Computed values

C10H13NO4 [P-1] was studied in HSE06 hybrid DFT, where its calculated least direct gap equals 4.73 eV and its calculated band gap with spin-orbit coupling equals 4.69 eV.

Within HSE06 hybrid DFT, SrAsH [R3m, No. 160] is found to have a calculated least direct gap of 2.43 eV, a calculated band gap with spin-orbit coupling of 1.22 eV and a calculated least direct gap with spin-orbit coupling of 2.35 eV.

monoclinic wolframite-type copper tungstate was studied in HSE06 hybrid DFT, where its calculated least direct gap equals 3.42 eV and its calculated band gap with spin-orbit coupling equals 3.36 eV. Experiment gives CuWO4 (P-1) a band gap of 2.3 eV.

zinc-blende ZnS [F-43m] was studied in r2SCAN+rVV10, where its calculated least direct gap equals 2.70 eV. Measurements on it find a band gap of 3.7 eV (zinc blende).

TaInSr2O6 [C2/m, No. 12] was studied in GW (G0W0@r2SCAN), where its calculated least direct gap equals 6.33 eV, its quasiparticle weight at valence top equals 0.77, its quasiparticle weight at conduction bottom equals 0.82, its calculated band gap with spin-orbit coupling equals 6.28 eV and its calculated least direct gap with spin-orbit coupling equals 6.30 eV. In experiments on TaInSr2O6 (P21/c), the band gap is 3.84 eV (powder, diffuse reflectance).

Within HSE06 hybrid DFT, Zr3MnRb2S8 [R3m, No. 160] is found to have a calculated least direct gap of 1.64 eV.

Ca2Ge [Pnma] was studied in optB86b-vdW, where its calculated least direct gap equals 0.27 eV.

Within HSE06 hybrid DFT, Ba2H3I [P-3m1, No. 164] is found to have a calculated least direct gap of 3.55 eV, a calculated band gap with spin-orbit coupling of 3.15 eV and a calculated least direct gap with spin-orbit coupling of 3.52 eV.

VLiCsCl6 [P312, No. 149] was studied in HSE06 hybrid DFT, where its calculated least direct gap equals 2.49 eV.

Within r2SCAN+rVV10, Zr6Rb4BCl18 [C2/m, No. 12] is found to have a calculated least direct gap of 0.27 eV.

Ca2CdIrO6 [R-3] was studied in HSE06 hybrid DFT, where its calculated least direct gap equals 1.97 eV.

Within HSE06 hybrid DFT, Al4GeSb2Te [I-42m, No. 121] is found to have a calculated least direct gap of 1.58 eV and a calculated band gap with spin-orbit coupling of 1.38 eV.

Within B3LYP, Bi3(TeO6)(BO3) [P63] is found to have a calculated least direct gap of 4.62 eV.

Within HSE06 hybrid DFT, C6H16N4O6 [P21/c, No. 14] is found to have a calculated least direct gap of 5.63 eV and a calculated band gap with spin-orbit coupling of 5.63 eV.

Li2Co(CO3)2·4H2O [C2/c] was studied in HSE06 hybrid DFT, where its calculated least direct gap equals 5.14 eV.

Within HSE06 hybrid DFT, AlBi3O6 [Cmc21, No. 36] is found to have a calculated least direct gap of 4.02 eV, a calculated band gap with spin-orbit coupling of 3.13 eV and a calculated least direct gap with spin-orbit coupling of 3.23 eV.